Computed values

formula & space group & system & observed & functional & remark & result \\
\hline
Pd6Sn2Ge & P-62m & - & - & r2SCAN meta-GGA & - & states at the Fermi level per eV per atom of its element (Pd 4d) 0.12; states at the Fermi level per eV per atom of its element (Sn 5s) 0.061; states at the Fermi level per eV per atom of its element (Sn 5p) 0.26; states at the Fermi level per eV per atom of its element (Ge 4s) 0.039; states at the Fermi level per eV per atom of its element (Ge 4p) 0.22 \\
(101)-oriented CuAuAl2Te4 surface & I-4 & Te-terminated, with Al beneath, from the bulk band edges & - & r2SCAN+rVV10 & - & surface ionization energy 5.23 eV \\
Au2InGeTe4 & I-4 & - & - & r2SCAN+rVV10 & - & band centre from the Fermi level (filled shells, Ge 4s) -8.55 eV; electrons per atom (filled shells, Ge 4p) 2.2; electrons per atom (filled shells, Te 5s) 1.8; band centre from the Fermi level (filled shells, Te 5s) -12.17 eV; electrons per atom (filled shells, Te 5p) 4.3; band centre from the Fermi level (filled shells, Te 5p) -3.70 eV \\
ζ-Fe2N-type V2C & - & temp. 300 K & - & r2SCAN meta-GGA & metallic, and in good metals electrons carry most of the heat; the lattice part leaves out scattering by electrons, so may be too high & electronic thermal conductivity by Wiedemann Franz at 300 K 15 W/(m K); lattice thermal conductivity 52 W/(m K); isotopically pure lattice thermal conductivity 52 W/(m K); lattice thermal conductivity in 100 nm grains 27 W/(m K); lattice thermal diffusivity 19 mm²/s; isochoric heat capacity 2.82 MJ/(m³ K); heat capacity weighted anharmonic linewidth percent of frequency 0.17 \\
LaHBr2 & P63/mmc & 2D form, 2-layer slab & - & MACE-MPA-0+D3(BJ) (machine-learned potential) & - & cleavage energy 0.18 J/m² \\
Ta3S2 & I4/mmm & - & - & r2SCAN+rVV10 & - & field gradient Vzz (S) 2.62 ×10²¹ V/m²; field gradient's asymmetry (S) 0.00; quadrupole coupling size (S) 4.40 MHz; highest NQR line (S) 2.20 MHz \\
TaV5 & P63/mmc & - & - & r2SCAN meta-GGA & - & unscreened plasma energy of free electrons 2.45 eV; least unscreened plasma energy over polarisations 2.21 eV; lowest plasmon 20.77 eV; sunlight absorbed by an opaque piece 37 %; daylight through a 10 nm film 11 %; width of hyperbolic range 0.00 eV \\
MgScS2 & R-3m & - & - & r2SCAN meta-GGA & - & resistivity times mean free path along worst axis 35.2 ×10⁻¹⁶ Ω m² \\
Ni3AuZn2 & P4/mmm & - & - & r2SCAN meta-GGA & - & states at Fermi level with spin-orbit coupling 0.41 per eV per atom \\
MoP2O8 & P21212 & hole-type charge carriers & - & HSE06+SOC & The holes are so heavy that they may hop rather than move in bands, which the calculation assumes & Seebeck coefficient at 900 K (doping 1e+18 per cm³) 825 μV/K; Seebeck coefficient at 900 K (doping 1e+19 per cm³) 627 μV/K; Seebeck coefficient at 900 K (doping 1e+20 per cm³) 429 μV/K; Seebeck coefficient at 900 K (doping 1e+21 per cm³) 227 μV/K \\
NiIr3 & R-3m & - & - & r2SCAN meta-GGA & - & site moments (Ni) 0.67 μB \\
ordered ZnSe0.25S0.75 & P-43m & Al substitutional on Zn (Al(Zn)), at the chemical potential limit most favorable to the defect & - & r2SCAN with HSE06 band edges & - & formation energy with Fermi level in mid gap -0.28 eV \\
Sr2ZnSbP & P21/m & temp. 600 K & - & r2SCAN+rVV10 & - & lattice thermal conductivity 1.1 W/(m K); isotopically pure lattice thermal conductivity 1.1 W/(m K); lattice thermal conductivity in 100 nm grains 0.91 W/(m K); lattice thermal diffusivity 0.79 mm²/s; isochoric heat capacity 1.38 MJ/(m³ K); heat capacity weighted anharmonic linewidth percent of frequency 3.7 \\
Nb5Mo3 & P4/mmm & - & - & HSE12s & - & volume 16.8 Å³ per atom \\
(102)-oriented ordered CdTe0.25Se0.25S0.5 surface & I-42m & Cd-terminated, with Cd2TeSeS2 beneath, from the bulk band edges & - & r2SCAN+rVV10 & - & surface ionization energy 5.91 eV \\
MnPdZn2 & I4/mmm & - & - & r2SCAN meta-GGA & - & bulk modulus 125 GPa \\
Eu2LuNbO6 & P21/c & - & - & r2SCAN meta-GGA & - & energy above hull 0.0 meV/atom; cohesive energy 6.60 eV/atom; density 8.18 g/cm³ \\
Y2AlSi2 & Immm & - & - & r2SCAN meta-GGA & - & field gradient Vzz (Si) 3.39 ×10²¹ V/m²; field gradient's asymmetry (Si) 0.83 \\
Sc4CO & Imma & - & - & r2SCAN meta-GGA & - & permittivity at 633 nm (ε1) 0.12; permittivity at 633 nm (ε2) 11 \\
HfIr3/diamond(001) & - & - & - & r2SCAN with HSE06 band edges & this method failed its lab check & electron barrier 4.35 eV; hole barrier 0.95 eV \\
L12-ordered Fe3Pt & - & - & volume = 12.97 Å³/atom (diffraction) & BEEF-vdW & - & volume 13.2 Å³ per atom \\
2H-MoS2 & - & - & - & r2SCAN+rVV10 & - & mean on site force constant (Mo) 419 N/m; mean on site force constant (S) 210 N/m \\
In2GaAlSb4 & Pm & - & - & r2SCAN meta-GGA & - & formation energy -0.22 eV per atom \\
LaPtAuGa2 & P4/nmm & - & - & r2SCAN meta-GGA & - & plasma energy 4.6 eV; root mean square Fermi speed 0.56 ×10⁶ m/s; states of both spins at Fermi level 0.51 per eV per atom; electron phonon coupling lambda 0.70; transport electron phonon coupling 0.73; phonon energy below which half of the transport coupling lies 7.4 meV \\
BaSn2S3 & P21/m & temp. 300 K & - & r2SCAN+rVV10 & - & cubic forces at classical thermal displacements percent of harmonic 22; four phonon percent of heat carrying phonons scattering 11; tunnelling percent of conductivity 23 \\
ordered Cs0.5Li0.5TlCl4 & R32 & - & - & r2SCAN+rVV10 shifted to the HSE06 gap & - & refractive index at long wavelengths 1.84; electronic permittivity 3.40; refractive index at 589 nm 1.91; birefringence at long wavelengths 0.058; birefringence at 589 nm 0.073; Abbe number 17 \\
LaCoAl4 & Pmma & - & - & HSE06+SOC & - & undoped Seebeck coefficient (a, 300 K) -18 μV/K; undoped Seebeck coefficient (a, 600 K) -27 μV/K; undoped Seebeck coefficient (a, 900 K) -28 μV/K; undoped Seebeck coefficient (b, 300 K) -17 μV/K; undoped Seebeck coefficient (b, 600 K) -16 μV/K; undoped Seebeck coefficient (b, 900 K) -8 μV/K \\
BaTiAs2 & P63/mmc & - & - & MS-PBEl & - & density of states within about 0.2 eV of the Fermi level 0.242 states/eV per atom \\
Fe4Co3 & I4/mmm & - & - & r2SCAN meta-GGA & - & log moment slope with log volume 0.42; hydrostatic bulk modulus 193 GPa \\
CoGa3 & P42/mnm & temperature: 300, doping: 20 & - & a constant relaxation time in r2SCAN with spin-orbit coupling & - & Seebeck coefficient with 10²⁰ electrons per cm³ at 300 K from the bands alone -5 μV/K; Seebeck coefficient with 10²⁰ holes per cm³ at 300 K from the bands alone -6 μV/K \\
fcc Pt(111)/hexagonal ZnS(0001)A [4H polytype] junction & - & - & - & r2SCAN+rVV10 & this method failed a lab check: work of separation & work of separation 2.24 J/m² \\
Zr3SSe2Te3 & P3m1 & - & - & r2SCAN+rVV10 & - & density of states within about 0.2 eV of the Fermi level 0.126 states/eV per atom \\